Simulation summary

| compound | symmetry | theory | remark | heat of formation [eV atom⁻¹] | lab value |
|---|---|---|---|---|---|
| rhombohedral Zr2PdN | R-3m | PET-OMat-S (machine-learned potential) | - | -1.1 | - |
| monoclinic ordered CdS0.75Te0.25 | Cm | N12 | - | -0.5 | - |
| Sn2O(CO3) | P212121 | r2SCAN | - | -1.4 | - |
| monoclinic Ag3GeCl2F6 | C2/m | r2SCAN | - | -1.7 | - |
| tetragonal Ta4WRh | P4/mmm | r2SCAN | - | -0.2 | - |
| Cd2HgZn3O6 | P3m1 | LDA | - | -1.3 | - |
| monoclinic AsPTe3 | Cm | rVV10 | - | 0.1 | - |
| trigonal Sc2Ru4Al3 | P-3m1 | r2SCAN | - | -0.6 | - |
| orthorhombic rubidium polyphosphate | P212121 | r2SCAN | - | -2.4 | RbPO3 (P21/c): formation enthalpy -1237 kJ/mol, or -2.565 eV/atom (298.15 K, National Bureau of Standards evaluation of decomposition pressures) |
| triclinic RbUI2Br8 | P-1 | r2SCAN+rVV10 | - | -1.1 | - |
| trigonal ScHfNb2N4 | P-3m1 | r2SCAN | - | -1.7 | - |
| monoclinic RbAcMnSe3 | P21/m | r2SCAN+rVV10 | - | -1.7 | - |
| triclinic C8H7CuIN3 | P-1 | r2SCAN+rVV10 | - | 0.0 | - |
| tetragonal TaRu2 | I41/amd | r2SCAN+SOC | doubtful: it includes the strain energy of another functional's geometry | -0.3 | - |
| orthorhombic K2NiSb2 | Cmcm | r2SCAN+rVV10 | - | -0.4 | - |
| rhombohedral Li2MgCoN2 | R3m | PBEsol | not the ground state | -0.3 | - |